{"formula": "Rb₂Se(111)/CaZn₂As₂(0001) interface", "xc": "r2SCAN+rVV10 with HSE06 band edges", "valence band step from the substrate to the film [eV]": -0.43, "conduction band step from the substrate to the film [eV]": 0.99}
{"formula": "monoclinic zirconium(IV) oxide", "case": "chlorine replacing oxygen adjacent to silicon replacing zirconium", "xc": "r2SCAN", "association energy for Cl(O)⁺ + Si(Zr)⁰ -> (Cl(O)–Si(Zr))⁺ (energy cost of separating the pair) [eV]": 1.49}
{"formula": "TiCr₃Na₃O₈", "sg": "R3̄m", "xc": "r2SCAN+U", "average spin moment ms per Cr site including the moments it induces [Bohr magnetons]": 3}
{"formula": "CoMn3O8", "sg": "P63mc", "case": "at 600 K", "xc": "r2SCAN+U", "cubic anharmonic force as a percentage of the harmonic force at classical thermal displacements": 17, "four-phonon share of heat-carrying phonon scattering in per cent": 4, "tunnelling contribution as a percentage of thermal conductivity": 4}
{"formula": "Co₂Ru₃", "sg": "I4/mmm", "case": "-1.2% [001] uniaxial strain", "xc": "PBEsol+DMFT", "maximum long-time d-shell magnetic moment in the paramagnetic phase [Bohr magnetons]": 0.598, "largest instantaneous d-electron local moment [Bohr magnetons]": 1.586, "mass enhancement m*/m": 1.724}
{"formula": "Pm-3m BaSnO3(100) on R-3m Ba3V2O8(0001)", "xc": "r2SCAN+rVV10", "work of separation [J m-2]": 0.915, "closest atomic contact across the interface [Å]": 2.11, "interfacial dipole [eV]": 2.38}
{"formula": "Cu₂SiS₃", "sg": "Cmc2₁", "experiment": "Cu2SiS3 (Cc): band gap 2.56 eV (powder)", "xc": "HSE06", "calculated band gap [eV]": 2.39}
{"formula": "Al₃AgMg₂", "sg": "P6₃/mmc", "xc": "r2SCAN", "bulk modulus B0 [GPa]": 75}
{"formula": "Ga₃BN₂P₂", "sg": "P4̄m2", "xc": "PBEsol", "bulk modulus B0 [GPa]": 146}
{"formula": "CdZn4Se5", "sg": "R3m", "case": "Zn migration by the interstitial mechanism, charge: 2, path: the easiest", "xc": "r2SCAN on a learned potential's paths", "activation energy for migration [eV]": 0.76}
{"formula": "LuSr₂SbO₆", "sg": "C2/m", "experiment": "LuSr2SbO6 (cubic, Fm-3m): density 6.9 g/cm³", "xc": "r2SCAN", "hull distance [meV/atom]": 0.0, "cohesive energy (E_coh) [eV per atom]": 5.70, "density ρ [g/cm3]": 6.86, "formation energy with SOC [eV per atom]": -2.942}
{"formula": "ZnPd₇Sb₂Te₂", "sg": "I4/mmm", "xc": "r2SCAN", "interband imaginary permittivity ε″ at 3 eV": 9.7, "interband imaginary permittivity ε″ at 5 eV": 4.4}
{"formula": "Y2Au2Sn", "sg": "P4/mbm", "xc": "r2SCAN", "bare intraband plasma frequency ħω_p [eV]": 4.34, "lowest of the three principal unscreened plasma energies [eV]": 3.05, "lowest plasmon frequency [eV]": 13.31, "plasmonic figure of merit −ε′/ε″ at 633 nm": 0.05, "percentage of solar radiation absorbed by an opaque slab [%]": 37, "visible light transmittance of a 10 nm film [%]": 23}
{"formula": "HfSe₃(001)/triclinic HfZrO₄(001) [baddeleyite (001)] interface", "xc": "r2SCAN+rVV10 with HSE06 band edges", "valence band step from the substrate to the film [eV]": 2.07, "conduction band step from the substrate to the film [eV]": -2.47}
{"formula": "NiK₂Se₂", "sg": "Immm", "xc": "r2SCAN+rVV10", "mean K Bader volume [Å^3]": 21.0, "mean Ni Bader volume [Å^3]": 16.5, "mean Se Bader volume [Å^3]": 33.4}
{"formula": "Fr2KInF6", "sg": "Fm-3m", "xc": "HSE06", "calculated minimum direct band gap [eV]": 7.72, "calculated Eg^SOC [eV]": 7.25, "calculated direct band gap with SOC [eV]": 7.25}
{"formula": "zinc tin antimonide", "sg": "I4̄2d", "experiment": "bulk modulus 52.6 GPa (polycrystal, from pulse-echo speeds of sound extrapolated to zero porosity)", "xc": "r2SCAN+rVV10", "bulk modulus B0 [GPa]": 50}
{"formula": "SnTiO₄", "sg": "Cm", "xc": "r2SCAN", "remark": "signs depend on the cell's orientation", "bare electronic contribution to r33 [pm/V]": 0.71, "bare electronic contribution to r42 [pm/V]": 0.39, "bare electronic contribution to r11 [pm/V]": -0.38, "bare electronic contribution to r62 [pm/V]": -0.16, "bare electronic contribution to r13 [pm/V]": 0.13, "bare electronic contribution to r51 [pm/V]": 0.19}
{"formula": "AlₓGa₁₋ₓN (x = 0.75)/GaN heterojunction on a (0001) AlN substrate", "xc": "HSE06 with spin–orbit coupling", "remark": "this method failed a lab check: barrier for holes", "valence band step from the second layer to the first layer [eV]": -0.771}
{"formula": "K₆AsBi", "sg": "P6̄m2", "xc": "PET-OMat-S (machine-learned potential)", "lowest ω_opt(Γ) (< 0 if imaginary) [cm-1]": 34.18}
{"formula": "InₓDy₁₋ₓTaO₄ (x = 0.25)", "sg": "P2/c", "case": "statistically disordered mixed crystal", "xc": "HSE06", "remark": "4f levels left out", "calculated band gap [eV]": 5.52}
{"formula": "Sc2IrIn8", "sg": "P4/mmm", "xc": "r2SCAN", "5p-projected electron count per In site in the occupied bands": 2.1, "In 5p-band center vs. EF (occupied states) [eV]": -3.65}
{"formula": "Au₄Ag₄Ge", "sg": "I4/mmm", "xc": "r2SCAN", "atomic volume [Å³/atom]": 17.4}
{"formula": "VBa₄N₄", "sg": "P1̄", "xc": "r2SCAN", "mean Ba Bader volume [Å^3]": 30.5, "mean V Bader volume [Å^3]": 8.1, "mean N Bader volume [Å^3]": 18.8}
{"formula": "IrGe", "sg": "P2₁3", "xc": "r2SCAN", "lowest ω_opt(Γ) (< 0 if imaginary) [cm-1]": 89.02}
{"formula": "Ga₂Ru₃La", "sg": "P6/mmm", "xc": "r2SCAN", "mean net atomic charge of La from Bader analysis [e]": 1.55, "mean net atomic charge of Ru from Bader analysis [e]": -0.58, "mean net atomic charge of Ga from Bader analysis [e]": 0.10}
{"formula": "CdPt₃", "sg": "Pm3̄m", "xc": "PBEsol", "density of states N(E) averaged over approximately EF ± 0.2 eV [states/eV per atom]": 0.899, "Fermi velocity averaged over the Fermi surface [10⁵ m/s]": 4.399}
{"formula": "AlAsO4", "sg": "P3121", "experiment": "refractive index 1.596 (trigonal, at 589.6 nm)", "xc": "HSE06+BSE", "Eb^exc of the direct-exciton ground state [eV]": 1.703, "EX (lowest bright state) [eV]": 5.122, "589 nm refractive index with excitonic contributions included": 1.660}
{"formula": "reidite (zirconium(IV) silicate)", "sg": "I4₁/a", "case": "neutral zirconium vacancy, Zr-rich conditions", "xc": "r2SCAN", "change in net magnetic moment [Bohr magnetons]": 0.0}
{"formula": "Al₅PtY₃", "sg": "P6̄2m", "xc": "r2SCAN", "worst-axis resistivity scaling figure of merit ρ0 × λ [×10⁻¹⁶ Ω m²]": 30.6}
{"formula": "Mo₅W₂Ta", "sg": "I4/mmm", "case": "zirconium replacing tungsten, site fraction 1/8", "xc": "r2SCAN+SOC", "density of states N(E) averaged over approximately EF ± 0.4 eV [states/eV per atom]": 0.457}
{"formula": "OsCe₃", "sg": "Pnma", "xc": "r2SCAN", "Os local moment [Bohr magnetons]": -0.12}